Computed values

## CeRh6Si4 in P-6m2
DFT-r2SCAN results
maximum sphere-projected spin moment: 0.30 μB

## WMoS4 in Amm2, interstitial H, in the growth that favours it most
r2SCAN+rVV10 with HSE06 band edges results
charge-state +1 formation energy (E_F at the VB maximum): 1.38 eV
charge-state 0 formation energy (E_F at the VB maximum): 2.34 eV
charge-state -1 formation energy (E_F at the VB maximum): 3.56 eV

## orthorhombic LaCu6Ga6 in Immm
DFT-r2SCAN results
interband contribution to ε_2 at 3 eV: 14
interband contribution to ε_2 at 5 eV: 8.4

## HfAu9 in C2/m
DFT-r2SCAN results
elastic modulus c44: 33.6 GPa
elastic modulus c55: 23.7 GPa
elastic modulus c66: 49.7 GPa
elastic modulus c15: -1.8 GPa
elastic modulus c25: 0.4 GPa
elastic modulus c35: 12.6 GPa

## V3IrNi3Si5 in R3m
MACE-MPA-0 (machine-learned potential) results
remark: without LO-TO splitting
highest Γ-point phonon frequency: 316 cm^-1

## β-B2O3 in Cmc21, (010) surface, 6.9 Å film
HISS results
CBM depth below vacuum: 0.58 eV

## cubic Ga3AlSb4 in P-43m
r2SCAN and r2SCAN+rVV10 results
maximum Pockels coefficient r_max: 4.64 pm/V
max. electro-optic FOM (n³r): 234 pm/V
maximum n³r/ε with ε along the applied field: 15.8 pm/V
RI: 3.694

## tetragonal VCu5Al2 in P4/mmm
DFT-r2SCAN results
density of states at the Fermi energy: 0.20 per eV per atom

## monoclinic Cs3AlAs2 in P21/c, (001) face, Cs termination above Cs and As, from the bulk band edges
r2SCAN+rVV10 results
VBM depth below vacuum: 2.06 eV

## Ba3CoSn2O9 in P-3m1
r2SCAN+U results
effective mass of holes in the a–b plane: 1.9 m_0
c-axis hole effective mass: 2.5 m_0

## rhombohedral Bi2MnTiO6 in R3, at 300 kelvin
r2SCAN+U results
median MFP of heat-carrying phonons: 22 nm
thermal-conductivity-weighted median phonon group velocity: 2.3 km/s
median phonon lifetime (heat-carrying modes): 7.8 ps

## Ti4Mo3Ir in Pmmm
DFT-r2SCAN results
reflectivity (450 nm): 53 %
reflectivity (550 nm): 56 %
reflectivity (633 nm): 58 %
reflectivity (650 nm): 58 %

## tetragonal NbNiCu in I4mm
MACE-MPA-0 (machine-learned potential) results
remark: doubtful: the cell is unstable against strain in DFT
stiffness matrix element C11: 161.1 GPa
stiffness matrix element C12: 176.9 GPa
stiffness matrix element C13: 164.0 GPa
stiffness matrix element C33: 269.7 GPa
stiffness matrix element C44: 95.08 GPa

## monoclinic Ba2ZnV2O8 in P21/c
DFT-r2SCAN results
modulus of rigidity (G): 28.4 GPa
E-modulus: 74.6 GPa
Poisson's ratio σ: 0.31
calculated density: 4.79 g/cm3
bulk modulus B: 65.4 GPa
universal anisotropy: 0.47

## tetragonal CuZn2AlTe4 in I-42m
r2SCAN + SOC results
intrinsic S_aa(900 K): -465 uV/K
Seebeck tensor component S_cc at 900 K without doping: -361 uV/K

## tetragonal Li2BaHfS4 in I-42m, substitutional P on the S site (P_S)
r2SCAN+rVV10, against HSE06's band edges results
acceptor transition level relative to the valence band maximum: 1.59 eV
energy separation between the deepest defect level and the nearest band edge: 1.59 eV
E_peak of the acceptor emission: 1.70 eV
classical carrier capture barrier ΔE_b: 1.32 eV

## monoclinic AuO in P21/c
DFT-r2SCAN results
band gap pressure coefficient: 0.4 meV/GPa
calculated slope of E_g versus the natural logarithm of volume: -0.03 eV
calculated hydrostatic deformation potential of the lowest direct gap (dE/d ln V): -0.75 eV
bulk modulus B: 78.4 GPa

## Mg3Ta2NbN6 in C2/m
DFT-HSE06 results
DOS within ~0.4 eV of E_F: 0.247 states/eV per atom

## Y3ScS6 in P21/m, electrons
r2SCAN + SOC results
maximum PF/τ at 300 K: 4.9 ×10¹⁰ W/(m K² s)
maximum PF/τ at 600 K: 10 ×10¹⁰ W/(m K² s)
maximum PF/τ at 900 K: 14 ×10¹⁰ W/(m K² s)

## orthorhombic Be2AmSi2O7 in Pmn21
r2SCAN shifted to the HSE06 gap results
index of refraction for a-polarized light (589 nm): 1.78
b-axis refractive index at 589 nm: 1.80
refractive index along the c axis at 589 nm: 1.80

## B2 FeCo in Pm-3m
BEEF-vdW results
atomic volume: 11.7 Å^3/atom
measured: volume = 11.66 Å³/atom (diffraction)

## tetragonal ScFe2Si2 in I4/mmm
DFT-r2SCAN results
formation energy: -0.54 eV per atom

## trigonal ErFeZn2 in P-3m1
DFT-r2SCAN results
formation energy: -0.29 eV per atom

## SrLa3As4 in P2/c
r2SCAN+rVV10 results
EFG tensor eigenvalue V_zz for Sr: 0.65 ×10²¹ V/m²
EFG asymmetry (Sr): 0.09
Sr quadrupolar coupling constant C_Q (absolute value): 4.78 MHz
highest nuclear quadrupole resonance frequency of strontium: 0.796 MHz